At the r2SCAN meta-GGA level, ScHf2Ti3 in P-62m shows an atomic volume of 20.1 Å^3/atom.
At the SevenNet-0 (machine-learned potential) level, Na2Mo2O7 in P-1 shows an atomic volume of 15.1 Å^3/atom.
According to r2SCAN meta-GGA, Y6Ni2Ga in Immm has an atomic volume of 24.8 Å^3/atom.
According to HSE06 hybrid DFT, Ga5PAsSb3 in R3m (+0.8% biaxial strain in the (10-10) plane) has an atomic volume of 26.3 Å^3/atom.
At the r2SCAN meta-GGA level, La5Ga2Sn2 in Cmce shows an atomic volume of 32.0 Å^3/atom.
According to DFT (PBEsol), Pd3Ag2 in P4/mmm (-1% biaxial strain in the (001) plane) has an atomic volume of 15.2 Å^3/atom.
When ZrTe3 (P21/m) is measured, the volume is 28.95 Å³/atom (293 K, diffraction). According to SCAN+rVV10, ZrTe3 in P4/mmm has an atomic volume of 28.2 Å^3/atom.
According to SevenNet-l3i5 (machine-learned potential), CaCo3B2 in P6/mmm has an atomic volume of 10.9 Å^3/atom.
At the SevenNet-l3i5 (machine-learned potential) level, LaMoN3 in Pmc21 shows an atomic volume of 14.6 Å^3/atom.
At the r2SCAN meta-GGA level, a randomly mixed alloy of Ge0.976Hf0.024O2 in P42/mnm shows an atomic volume of 9.4 Å^3/atom.
At the r2SCAN meta-GGA level, Mg3In5 in I4/mmm shows an atomic volume of 23.5 Å^3/atom.
At the r2SCAN meta-GGA level, CdTeF6 in R-3 shows an atomic volume of 16.3 Å^3/atom.
According to r2SCAN+U, NiAl2O5 in C2/m has an atomic volume of 9.8 Å^3/atom.
When CaIn2S4 (Fd-3m) is measured, the volume is 22.33 Å³/atom (diffraction). According to DFT (PBEsol), spinel CaIn2S4 has an atomic volume of 24.4 Å^3/atom.
At the BEEF-vdW level, HfPtPdCu in I-4m2 shows an atomic volume of 15.9 Å^3/atom.
At the PET-OMAD-S (machine-learned potential) level, LaTaSi3 in P63/mmc shows an atomic volume of 18.8 Å^3/atom.